Task: estimate the DFT-LDA result for SrCaAu2In2 (P-3m1).
Answer: calculated electronic band gap 0.0 eV

Q: What does PBE0 give for pyrite-type rhodium diselenide (Pa-3)?
A: The calculated electronic band gap is 0.0 eV.
Experimentally, RhSe2 (phase not stated) has an optical gap of 0.6 eV (298 K).

Q: What does HSE06 hybrid DFT give for KZnScCl6 (P-31c)?
A: The calculated electronic band gap is 5.3 eV.

Q: What does HSE06 hybrid DFT give for CsGdCdSe3 (Cmcm)?
A: The calculated electronic band gap is 3.1 eV.
In experiments on it, the band gap is 2.6 eV (single crystal, (010) face).

Task: estimate the DFT-LDA result for LaScRu2O6 (R3).
Answer: calculated electronic band gap 0.0 eV

Task: estimate the HSE06 hybrid DFT result for C4H4N4O2 (Pccn).
Answer: calculated electronic band gap 3.3 eV

Q: What does HSE06 hybrid DFT give for Y(SeO3)Cl (Pnma)?
A: The calculated electronic band gap is 6.0 eV.

Q: What does HSE06 hybrid DFT give for Pt2PdMn3 (P3m1) (AFM, alternating (11-20) planes)?
A: The calculated electronic band gap is 0.0 eV.

Task: estimate the an optimally tuned hybrid with spin-orbit coupling result for Ca2PbO4 (Pbam).
Answer: calculated electronic band gap 3.2 eV
In the lab, it shows an optical gap of 2.94 eV (from a Tauc plot, at an unstated temperature, by diffuse reflectance, on a powder).

Q: What does HSE06 hybrid DFT give for C6H6BFO2 (P21/c)?
A: The calculated electronic band gap is 4.8 eV.

Q: What does r2SCAN meta-GGA give for Ba4Mg4Cu3Ag (I4mm)?
A: The calculated electronic band gap is 0.0 eV.

Q: What does HISS give for the (110) surface of Fe3CoPt4 (P4/mmm) (7.6 Å film)?
A: The calculated electronic band gap is 0.0 eV.

Task: estimate the HSE06 hybrid DFT result for RbNaCaCl4 (Imma).
Answer: calculated electronic band gap 6.1 eV

Task: estimate the HSE06 hybrid DFT result for CdZn3Se4 (P-4m2) (-0.75% biaxial strain in the (110) plane).
Answer: calculated electronic band gap 2.0 eV
When CdZn3Se4 (alloy, F-43m) is measured, the band gap is 2.46 eV (film, 15 K, photoluminescence).

Task: estimate the GW (G0W0 from r2SCAN) result for Hg2CdF6 (Cmce).
Answer: calculated electronic band gap 4.3 eV

Task: estimate the HSE06 hybrid DFT result for Zr2NbTe4 (C2/m).
Answer: calculated electronic band gap 0.0 eV

Q: What does PBEsol+DMFT give for Hf2TiMnAl3 (P6mm) (+2% axial strain along [11-20] at fixed cross-section)?
A: The calculated electronic band gap is 0.0 eV.

Task: estimate the r2SCAN meta-GGA result for Rh8Pt (I4/mmm).
Answer: calculated electronic band gap 0.0 eV

Q: What does r2SCAN meta-GGA give for Sc6Os6Ge4BAs (P-62m)?
A: The calculated electronic band gap is 0.0 eV.

Q: What does HSE06 hybrid DFT give for C16H14CuN8 (P2_1/c)?
A: The calculated electronic band gap is 3.4 eV.

Q: What does revTPSS give for CaSe2 (I4/mcm)?
A: The calculated electronic band gap is 0.6 eV.

Q: What does HSE06 hybrid DFT give for Tl3AgPu2Se6 (C2/m)?
A: The calculated electronic band gap is 0.6 eV.

Task: estimate the r2SCAN+rVV10 result for C6H18O6P3RuS6 (C2/c).
Answer: calculated electronic band gap 0.7 eV

Task: estimate the HSE06 hybrid DFT result for LiB (P63/mmc).
Answer: calculated electronic band gap 0.0 eV

Q: What does HSE06 hybrid DFT give for C18H14N2O2S2 (P2_1/c)?
A: The calculated electronic band gap is 2.7 eV.
Measurements on it find an optical gap of 2.46 eV (diffuse reflectance).

Q: What does HSE06 hybrid DFT give for lutetium pyrogermanate (Lu2Ge2O7) (C2/m)?
A: The calculated electronic band gap is 5.7 eV.

Task: estimate the DFT (PBEsol) result for Pd10Au2SeS (I4/mmm) (under uniaxial strain of +2% in the [001] direction).
Answer: calculated electronic band gap 0.0 eV

Q: What does HSE06 hybrid DFT give for Rb3LiTi7O16 (P1)?
A: The calculated electronic band gap is 4.6 eV.

Q: What does WC give for Pd2GeSi (P4mm)?
A: The calculated electronic band gap is 0.0 eV.

Q: What does r2SCAN0 give for Sc2InAlN4 (Cmmm)?
A: The calculated electronic band gap is 3.1 eV.

Task: estimate the N12 result for NbTe4 (P4/mcc) (-1.5% biaxial strain in the (100) plane).
Answer: calculated electronic band gap 0.0 eV
As measured, unstrained NbTe4 (P4/mcc) has a band gap of 0 eV (metallic, no gap).

Q: What does DFT-LDA give for TiPtNi2 (Cmcm)?
A: The calculated electronic band gap is 0.0 eV.